Computed values

Calculations on diphosphorus pentoxide (C2/c) with r²SCAN yield a V/N of 10.3 Å³ per atom. Measurements on P2O5 (Pnma) find a volume of 11.50 Å³/atom (233 K, diffraction).
With r2SCAN+rVV10, we obtain for MgInF5 (C2/c) a V/N of 12.9 Å³ per atom.
Calculations on LaSc2S3 (P-3m1) with LDA yield a V/N of 18.9 Å³ per atom.
With PBEsol, we obtain for Cd4SSe3 (R3m) ((0001)-plane biaxial strain: -2%) a V/N of 26.6 Å³ per atom.
With PBEsol, we obtain for α-Si3N4 (P31c) (+4.5% biaxial strain in the (11-20) plane) a V/N of 11.2 Å³ per atom. As measured, unstrained Si3N4 (P31c) has a volume of 10.49 Å³/atom (diffraction).
Calculations on ScIn (P4/mmm) with r²SCAN yield a V/N of 22.3 Å³ per atom.
With GFN1-xTB (tight binding), we obtain for B2PN (P-4m2) a V/N of 8.9 Å³ per atom.
Calculations on Ba2SrPbTe4 (P2/m) with r²SCAN yield a V/N of 40.1 Å³ per atom.
Calculations on Sr6Si2NH (P21/c) with r2SCAN+rVV10 yield a V/N of 27.1 Å³ per atom.
Calculations on Ag2CuSbS4 (I-42m) with PET-OMAD-S (machine-learned potential) yield a V/N of 21.6 Å³ per atom.
With r²SCAN, we obtain for LaNd5N6 (C2/m) a V/N of 17.4 Å³ per atom.
Calculations on La4NiIr (C2/m) with r²SCAN yield a V/N of 32.2 Å³ per atom.
Calculations on NaCaNb3Te3O18 (P-3m1) with r²SCAN yield a V/N of 13.3 Å³ per atom.
With SCAN, we obtain for Hf2Zr2Al3 (P6/mmm) a V/N of 19.2 Å³ per atom.
With PBEsol, we obtain for La2Y3LuO9 (P3m1) a V/N of 14.0 Å³ per atom.
With r²SCAN, we obtain for Rb3ReBr2F6 (C2/m) a V/N of 29.0 Å³ per atom.
Calculations on Pb2SbBr (R-3m) with r²SCAN yield a V/N of 33.9 Å³ per atom.
With SevenNet-0 (machine-learned potential), we obtain for Ba6NO3F2 (C2/m) a V/N of 23.3 Å³ per atom.
With r2SCAN+rVV10, we obtain for AsS5F (P1) a V/N of 22.8 Å³ per atom.
With r²SCAN, we obtain for SrNiTeO6 (P312) a V/N of 13.2 Å³ per atom.
Calculations on alpha-quartz SiO2 (P3221) (at 1.5 GPa) with BKS (force field) yield a V/N of 12.3 Å³ per atom. In the lab, SiO2 (P3221) at ambient pressure shows a volume of 12.58 Å³/atom (298 K, diffraction).
Calculations on Sc2W4Al3C3 (C2/c) with r²SCAN yield a V/N of 14.1 Å³ per atom.
With N12, we obtain for FePt2Zn (P4/mmm) a V/N of 13.8 Å³ per atom.
With HSE06, we obtain for GaAl3O6 (Cm) a V/N of 9.6 Å³ per atom.